Computed values

## MgGdPtGe2 (I-4m2)
DFT-PBEsol results
net moment: 1.39 μB per atom

## orthorhombic CsTlAg₂Br₄ (No. 23)
r2SCAN+rVV10 results
energy above hull: 66 meV/atom
cohesive energy: 2.84 eV/atom
density: 5.41 g/cm³
formation energy with spin-orbit coupling: -0.888 eV/atom

## Au₃W/a-Al₂O₃ gate stack
DFT-r2SCAN results
remark: a learned potential made the glass; this method failed a lab check: effective work function on HfO₂
effective work function: 4.83 eV

## MoSe₂ (0001)/WSe₂ (0001), coincidence cell 2
r2SCAN+rVV10 with HSE06 band edges results
valence offset (film less substrate): -0.235 eV
conduction offset (film less substrate): -0.250 eV
measured: the interface of WSe2 with MoSe2: valence band offset 0.3 eV (WSe2's edge is the higher, approximate value, stacked monolayer heterobilayer)

## zinc-blende CdTe (No. 216), V_Cd-mediated Al_Cd diffusion, singly negative
DFT-HSE06 results
migration barrier (in all three dimensions): 1.77 eV
top of the highest hop in which the guest moves: 1.77 eV

## monoclinic CeMo₂SbO₉ (No. 15)
DFT-HSE06 results
sizes of the largest moments within atomic spheres (Ce): 0.95 μB

## (0 0 1)-oriented tetragonal Ta₅Ni₄P₄ surface (No. 87), terminated by Ta₅Ni₄P₄ over Ta₅Ni₄P₄
DFT-r2SCAN results
outer atoms move out from slab middle (Ni): -0.11 Å
outer atoms move out from slab middle (Ta): -0.18 Å
outer atoms move out from slab middle (P): 0.15 Å

## CaTiS3 (P1)
DFT-r2SCAN results
electron mass (at 6° from a): 0.49 m_e
electron mass (at 8° from b): 2.8 m_e
electron mass (at 2° from the normal to the ab plane): 31 m_e

## CdInPS (R3m)
r2SCAN with spin–orbit coupling results
undoped Seebeck coefficient (a, 600 K): -530 μV/K
undoped Seebeck coefficient (a, 900 K): -327 μV/K
undoped Seebeck coefficient (c, 600 K): -924 μV/K
undoped Seebeck coefficient (c, 900 K): -613 μV/K

## monoclinic Na₃Li₂AtO₆ (No. 12)
r2SCAN with spin–orbit coupling results
valence spin splitting: 0.00 meV
valence spin splitting coefficient α: 0.00 eV Å
conduction spin splitting: 0.00 meV
conduction spin splitting coefficient α: 0.00 eV Å

## orthorhombic Mg₅Rh₆Sb (No. 71)
DFT-r2SCAN results
field gradient Vzz (Sb): -2.16 ×10²¹ V/m²
field gradient's asymmetry (Sb): 0.27
quadrupole coupling size (Sb): 28.4 MHz
highest NQR line (Sb): 8.39 MHz

## orthorhombic ordered Ba₀.₅Ca₀.₅IrGe₃ (No. 38), at 9 GPa
MACE-MPA-0 (machine-learned potential) results
lowest optical phonon at the zone centre (negative if imaginary): 80.29 cm⁻¹

## orthorhombic MgScO(BO₃) (No. 26)
DFT-r2SCAN results
remark: signs depend on the cell's orientation
Pockels coefficient (r33): -2.21 pm/V
Pockels coefficient (r51): 0.98 pm/V
Pockels coefficient (r42): -0.87 pm/V
Pockels coefficient (r13): 0.81 pm/V
Pockels coefficient (r23): -0.21 pm/V

## Y3Mn2Co7 (R-3m)
DFT-r2SCAN results
states at the Fermi level: 0.60 per eV per atom

## Fm-3m NaBr(100) on R-3m KErS2(10-14)
r2SCAN+rVV10 results
work of separation: 0.645 J/m²
shortest distance across: 2.80 Å
interface dipole: 0.0266 eV

## cubic La₃Sc₅O₁₂ (No. 230)
DFT-r2SCAN results
mean Bader charge (La): 2.17 e
mean Bader charge (Sc): 2.04 e
mean Bader charge (O): -1.39 e

## CuInS₂ (110)/GaAs (110)
r2SCAN+rVV10 with dielectric-dependent hybrid r2SCAN band edges results
valence offset (film less substrate): -0.35 eV

## Eu2FeSbO7 (Imma)
r2SCAN+U results
energy above hull: 0.0 meV/atom
density: 7.11 g/cm³
formation energy with spin-orbit coupling: -2.509 eV/atom

## NaPrTe2 (Fd-3m)
r2SCAN+rVV10 results
elastic constant (C11): 68.5 GPa
elastic constant (C12): 14.6 GPa
elastic constant (C44): 16.6 GPa

## K3Os(SO2)(CN)4·H2O (P-1), (001) surface, ending in H (out of NH) over H, O, 2 K, 2 N, O, 2 C, N (out of NH) and S, from the bulk band edges
DFT-HSE06 results
surface electron affinity: 1.99 eV

## monoclinic SrAgO₂ (No. 12), +1.2% uniaxial strain along [001]
r2SCAN+D3(BJ) results
remark: doubtful
mean electronic relative permittivity: 9.329
long-wavelength refractive index (mean over directions): 3.054

## rhombohedral ordered W₀.₅Mo₀.₅F₃ (No. 148)
r2SCAN+U results
mean spins with what they induce (W): 3 μB
mean spins with what they induce (Mo): 3 μB

## Ag3CoF6 (P21/c)
DFT-HSE06 results
electronic permittivity: 3.13
refractive index: 1.77
birefringence: 0.061
reflectance below the gap: 0.077
electronic polarisability: 13.5 Å³ per formula unit

## Heusler Co₂ZrSn
DFT-r2SCAN results
largest atomic moment: 1.25 μB
magnetisation: 0.38 T
size of the spin polarisation at Fermi level: 100 %
lead of parallel spins over the best other order: 119 meV per magnetic atom
measured: saturation moment per atom 0.41 μB